According to r2SCAN+rVV10, Ta5VC6 in C2/m has an incompressibility of 320 GPa. According to DD-RSH-CAM, Li replacing Sr (Li_Sr) in ordered Ba₀.₅Sr₀.₅AgTeF in P4mm, No. 99 has a (0/−1) thermodynamic transition level above the valence band edge of 0.07 eV and a (0/−1) thermodynamic transition level below the conduction band edge of 2.80 eV. According to DFT (PBEsol), ordered Ge₀.₅Si₄.₅C in Pmm2, No. 25 has a minimum optical phonon frequency ω_min at the Γ point (imaginary modes negative) of 79.72 cm⁻¹. According to r2SCAN+rVV10, ScS (100)/BaNb₇O₉ (001) has a work of separation (WoS) of 1.33 J m⁻², a shortest nearest-neighbor distance across the interface of 2.14 Å and a work function of ScS minus that of BaNb₇O₉ of -0.335 eV. At the r2SCAN+rVV10 level, KHBr in C2/m, No. 12 shows a cell volume per atom of 28.6 Å³/atom. According to r2SCAN meta-GGA, a random alloy of Cu2Zn0.75Co0.25GeS4 in I-42m has an average first-neighbour Zn–S interatomic distance of 2.35 Å and an average first-neighbour Co–S interatomic distance of 2.29 Å. At the r2SCAN meta-GGA level, ordered Mg₀.₅Zn₀.₅SiO₃ in C2/c, No. 15 (300 K) shows a frequency at 50% cumulative lattice thermal conductivity for 100 nm grains of 99 cm⁻¹ and a frequency at 90% cumulative lattice thermal conductivity for 100 nm grains of 366 cm⁻¹. According to rev-vdW-DF2, boron monosulfide in Fmm2, No. 42 (with the lattice vectors of BSe) has an incompressibility of 21 GPa. As measured, unstrained BS (rhombohedral r-BS, R-3m) has a bulk modulus of 42.2 GPa (powder, 300 K, synchrotron X-ray diffraction in diamond anvil cell).